| compound | space group | system | functional | remark | magnetic moment per atom [Bohr magnetons per atom] | experimental value |
|---|---|---|---|---|---|---|
| BaMnSiSe4 | P21/m | - | r2SCAN+rVV10 | - | 0.00 | - |
| intermetallic Au7Co | Fm-3m | - | PBEsol+SOC | not the ground state | 0.22 | - |
| weberite-type Na2Te2O7 | - | - | r2SCAN | - | 0.00 | - |
| lithium zinc tin nitride Li2Zn3SnN4 | I-42m | - | HSE06 | - | 0.00 | - |
| RbK2CoO4 | I-42m | - | r2SCAN+U | - | 0.00 | - |
| intermetallic Co2CrAl | P4/mmm | - | r2SCAN | - | 0.80 | Co2CrAl (Fm-3m): saturation moment per atom = 0.388 μB (ground state) |
| manganese palladium copper germanide MnPdCuGe2 | I-4m2 | - | r2SCAN+SOC | - | 0.77 | - |
| yttrium titanium oxide YTiO3 | Cc | - | r2SCAN+U | - | 0.00 | YTiO3 (orthorhombic GdFeO3-type perovskite, Pnma): saturation moment per atom = 0.16 μB (single crystal, magnetometry) |
| C12H14CuN4O4 | Fdd2 | - | r2SCAN+rVV10 | - | 0.00 | - |
| intermetallic ZrNbMn4 | F-43m | spins tetrahedral | PBEsol | - | 0.00 | - |
| rhenium manganese aluminum carbide ReMn2AlC | P4/mmm | - | r2SCAN | - | 0.00 | - |
| ZrGaSi2 | I4/mmm | - | r2SCAN | - | 0.00 | - |
| lutetium ruthenium oxide LuRuO4 | P21/c | - | r2SCAN | - | 0.00 | - |
| Ba2ErPO6 | Fm-3m | +1.6% uniaxial strain along [110] | BLYP+U | - | 0.30 | - |
| barium magnesium manganese telluride BaMg2MnTe4 | Cmcm | - | r2SCAN+rVV10 | - | 0.00 | - |
| Co2GeF8 | P-1 | - | r2SCAN+U | - | 0.00 | - |